Computed values

When Cl2Eu2O7Ta2 (space group C2/m, #12) is calculated with r²SCAN, the saturation magnetization is 0.74 T. We ran r²SCAN on CaNbO6Sr2 (space group C2/m, #12) and found that its saturation magnetization is 0.081 T and its spin polarization at the Fermi level is -100 %. We ran r²SCAN on LiPa8S17 (space group C2/m, #12) and found that its saturation magnetization is 0.14 T and its spin polarization at the Fermi level is 100 %. When Ca2CrO6Sb (space group P21/c, #14) is calculated with r²SCAN+U, the saturation magnetization is 0.30 T. As measured, it has a saturation moment per atom of 0.235 μB (polycrystal, 2 K, magnetization).